compound & space group & case & functional & result & expt. \\
\hline
Ni$_{8}$N & Fm$\bar{3}$m, cubic & +1.5% [001] uniaxial strain & PBEsol+DMFT & γ$_{el}$ 87.363 mJ/(mol K²) & - \\
Zr$_{5}$Ge$_{2}$As & I4/mcm, tetragonal & - & r2SCAN & E$_{hull}$ 52 meV atom⁻¹; cohesive energy of the solid 5.80 eV per atom; electronic density of states at the Fermi level N(E$_{F}$) 0.69 per eV per atom; bare Sommerfeld coefficient 12.96 mJ/(mol K²); density ρ 7.16 g/cm3 & - \\
ScHfW$_{4}$ & F$\bar{4}$3m, cubic & - & r2SCAN & E$_{hull}$ 46 meV atom⁻¹; cohesive energy of the solid 7.08 eV per atom; electronic density of states at the Fermi level N(E$_{F}$) 0.62 per eV per atom; bare Sommerfeld coefficient 8.70 mJ/(mol K²); density ρ 14.55 g/cm3; DFT+SOC formation energy -0.027 eV per atom & - \\
platinum diarsenide (PtAs2) & Pnnm, orthorhombic & - & r2SCAN & E$_{hull}$ 36 meV atom⁻¹; cohesive energy of the solid 4.36 eV per atom; electronic density of states at the Fermi level N(E$_{F}$) 0.09 per eV per atom; bare Sommerfeld coefficient 0.63 mJ/(mol K²); density ρ 10.21 g/cm3; DFT+SOC formation energy -0.552 eV per atom & PtAs2 (Pa-3): formation enthalpy -176 kJ/mol (at 298 K, from decomposition pressures by torsion effusion); PtAs2 (pyrite, Pa-3): density 10.58 g/cm³ \\
Ca$_{3}$NiZn & C2/m, monoclinic & - & r2SCAN & E$_{hull}$ 61 meV atom⁻¹; cohesive energy of the solid 2.57 eV per atom; electronic density of states at the Fermi level N(E$_{F}$) 0.65 per eV per atom; bare Sommerfeld coefficient 7.60 mJ/(mol K²); density ρ 3.06 g/cm3 & - \\
SrCa$_{2}$LaIr & P4/mmm, tetragonal & - & r2SCAN & E$_{hull}$ 28 meV atom⁻¹; cohesive energy of the solid 3.73 eV per atom; electronic density of states at the Fermi level N(E$_{F}$) 0.71 per eV per atom; bare Sommerfeld coefficient 8.35 mJ/(mol K²); density ρ 4.48 g/cm3; DFT+SOC formation energy -0.302 eV per atom & - \\
Ti$_{3}$Co$_{2}$Ag & P4/mmm, tetragonal & - & r2SCAN & E$_{hull}$ 72 meV atom⁻¹; cohesive energy of the solid 4.61 eV per atom; electronic density of states at the Fermi level N(E$_{F}$) 0.63 per eV per atom; bare Sommerfeld coefficient 8.88 mJ/(mol K²); density ρ 6.99 g/cm3 & - \\
Hf2FeNiBi2 & I-42d & - & r2SCAN & constant-volume heat capacity at 50 K 49.8 J/(mol K); constant-volume heat capacity at 100 K 102.0 J/(mol K); constant-volume heat capacity at 200 K 134.4 J/(mol K); constant-volume heat capacity at 298 K 142.2 J/(mol K); constant-volume heat capacity at 600 K 147.6 J/(mol K); constant-volume heat capacity at 1000 K 148.8 J/(mol K) & - \\